Computed values

cerium disilicide (CeSi2) (I41/amd) (same cell size and shape as PuSi2) was studied in PBEsol, where its electronic DOS in a window of about ±0.2 eV centered on the Fermi energy equals 1.444 states/eV per atom.

Sc2B3C (Imm2) was studied in HSE06, where its electronic DOS in a window of about ±0.2 eV centered on the Fermi energy equals 0.184 states/eV per atom.

CaAuP (I-4m2) was studied in PBEsol, where its electronic DOS in a window of about ±0.2 eV centered on the Fermi energy equals 0.267 states/eV per atom, its G_VRH equals 27.55 GPa, its polycrystalline Young's modulus (Hill) equals 74.27 GPa, its C11 equals 110.5 GPa, its C12 equals 53.41 GPa and its C13 equals 63.87 GPa.

Within LDA, rock-salt tantalum carbide is found to have an electronic DOS in a window of about ±0.2 eV centered on the Fermi energy of 0.308 states/eV per atom, a mean Fermi speed of 9.577 10⁵ m/s, a Drude plasma energy ħω_p averaged over directions of 8.335 eV and an orientationally averaged ρλ figure of merit of 6.871 10⁻¹⁶ Ω m². Experiment gives it a plasma energy of 7.9 eV (fit to optical phase data).

Within PBEsol, V5Pd (P4/mmm) (under biaxial strain of +1.6% in the (001) plane, other dimensions fixed) is found to have an electronic DOS in a window of about ±0.2 eV centered on the Fermi energy of 1.143 states/eV per atom, a strain energy per atom of 8.740 meV per atom and an average in-plane stress (σ_xx + σ_yy)/2 (tensile > 0) of 6.730 GPa.

Within PBEsol, Pb2CaNP (P4/mmm) (same cell size and shape as Pb2CaNAs) is found to have an electronic DOS in a window of about ±0.2 eV centered on the Fermi energy of 0.384 states/eV per atom.

Cu3Au-type Pt3Sn was studied in vdW-DF-cx, where its electronic DOS in a window of about ±0.2 eV centered on the Fermi energy equals 0.308 states/eV per atom and its mean Fermi speed equals 3.015 10⁵ m/s.

Within HSE06, the (1 1 0) surface of Mo2IrCo (P4/mmm) (thickness t = 7.6 Å) is found to have an electronic DOS in a window of about ±0.2 eV centered on the Fermi energy of 0.625 states/eV per atom.

Within PBEsol, Mg2Fe3Ge (R-3m) is found to have an electronic DOS in a window of about ±0.2 eV centered on the Fermi energy of 0.897 states/eV per atom, a spin polarization around the Fermi energy of -50.23 %, a maximum spin magnetic moment on a single atom of 1.946 μ_B, a magnetocrystalline anisotropy per atom (positive favours an easy axis over an easy plane) of -0.143 meV per atom, a magnetocrystalline anisotropy energy density (positive for an easy axis) of -1.656 MJ/m³ and a μ_orb of the most magnetic element of 0.056 μ_B.

Within HSE06, Rb2WOCl5 (I4mm) (ε = +1.5% along [001], all other strain components zero) is found to have an electronic DOS in a window of about ±0.2 eV centered on the Fermi energy of 0.431 states/eV per atom.

The (1 1 0) surface of LaN2 (Fm-3m) (thickness t = 4.1 Å) was studied in HSE06, where its electronic DOS in a window of about ±0.2 eV centered on the Fermi energy equals 0.475 states/eV per atom.

Within HSE06, the (1 0 0) surface of Pt2ZnGa2 (P4/mbm) (thickness t = 10.4 Å) is found to have an electronic DOS in a window of about ±0.2 eV centered on the Fermi energy of 0.366 states/eV per atom.

TaCrC (P3m1) (biaxial ε_∥ = +0.75%, (11-20) plane) was studied in optB88-vdW, where its electronic DOS in a window of about ±0.2 eV centered on the Fermi energy equals 0.459 states/eV per atom and its mean Fermi speed equals 3.806 10⁵ m/s.

Within PBEsol+SOC, NaHf2Cl6 (P-31m) is found to have an electronic DOS in a window of about ±0.2 eV centered on the Fermi energy of 0.821 states/eV per atom.

Within N12, TaTiW4 (C2/m) is found to have an electronic DOS in a window of about ±0.2 eV centered on the Fermi energy of 0.689 states/eV per atom.

Within PBEsol, a (101) slab of BaCo2Si2 (ca. 11 Å thick, in the ordered crystal's own setting, outermost Si sites occupied by As) is found to have an electronic DOS in a window of about ±0.2 eV centered on the Fermi energy of 0.644 states/eV per atom, a spin polarization around the Fermi energy of -32.16 % and a maximum spin magnetic moment on a single atom of 0.544 μ_B.

Hf4Ti2SiGe3 (Amm2) was studied in SOGGA, where its electronic DOS in a window of about ±0.2 eV centered on the Fermi energy equals 0.838 states/eV per atom.

Ta2PtPd (Cmmm) was studied in WC, where its electronic DOS in a window of about ±0.2 eV centered on the Fermi energy equals 0.654 states/eV per atom and its mean Fermi speed equals 5.383 10⁵ m/s.

SrCu4P2 (R-3m) was studied in HISS, where its electronic DOS in a window of about ±0.2 eV centered on the Fermi energy equals 0.069 states/eV per atom.

The (100) surface of V2O3 (C2/m) (9.9 Å film) was studied in r2SCAN, where its electronic DOS in a window of about ±0.2 eV centered on the Fermi energy equals 0.487 states/eV per atom.

Pd4AuAgSn4 (Pm) was studied in BEEF-vdW, where its electronic DOS in a window of about ±0.2 eV centered on the Fermi energy equals 0.351 states/eV per atom.

Co2RuSi2 (I4/mmm) (biaxial ε_∥ = +1%, (001) plane) was studied in LDA, where its electronic DOS in a window of about ±0.2 eV centered on the Fermi energy equals 1.311 states/eV per atom.

NbCo2Pt (P4/mmm) (same cell size and shape as VCo2Pt) was studied in r2SCAN, where its electronic DOS in a window of about ±0.2 eV centered on the Fermi energy equals 0.298 states/eV per atom, its mean Fermi speed equals 3.982 10⁵ m/s, its spin polarization around the Fermi energy equals -57.37 %, its G_VRH equals 168.5 GPa, its polycrystalline Young's modulus (Hill) equals 430.5 GPa and its C11 equals 521.0 GPa.

Sc2AsSb (R-3m) (biaxial ε_∥ = +0.75%, (10-10) plane) was studied in HSE06, where its electronic DOS in a window of about ±0.2 eV centered on the Fermi energy equals 0.117 states/eV per atom.